[PBE0] LiAgIn2Se4 (space group I-4, no. 82): theoretical smallest direct gap = 2.429 eV
[RS-DDH] In5Ga2P5As2 (space group R3m), -1.5% biaxial strain in the (0001) plane: theoretical smallest direct gap = 0.758 eV
[GGA-PBEsol] MgZnSe2 (space group R3m, no. 160), -2.4% biaxial strain parallel to (0001): theoretical smallest direct gap = 1.609 eV
[rev-vdW-DF2] AlSc2In2N5 (space group Imm2, no. 44): theoretical smallest direct gap = 1.488 eV
[TASK] SiSe2 (space group P21/c): theoretical smallest direct gap = 3.446 eV
[r²SCAN] Na2BaSiSe4 (space group I-42m, no. 121): theoretical smallest direct gap = 2.667 eV
[HSE] Cs2SiH2F4 (010) surface (space group C2/m, no. 12), slab thickness = 11.8 Å: theoretical smallest direct gap = 5.302 eV
[r²SCAN] Ag3CuS2 (space group I41/a), -1.6% biaxial strain in the (001) plane: theoretical smallest direct gap = 1.245 eV; vs lab value: Ag3CuS2 (I41/amd): optical gap 1.05 eV (at room temperature, by diffuse reflectance, on a powder)
[AM05] CdZrN2 (space group I41/amd, no. 141), +1.5% strain along the [001] axis, no transverse cell relaxation: theoretical smallest direct gap = 1.396 eV
[r²SCAN] Sc2VAsO8 (space group Amm2, no. 38), +0.75% biaxial strain parallel to (001): theoretical smallest direct gap = 3.563 eV
[HSE] Au2HgGeTeSSe2 (space group P1, no. 1): theoretical smallest direct gap = 1.159 eV
[GGA-PBEsol] K2H2Te (space group C2/c, no. 15): theoretical smallest direct gap = 3.342 eV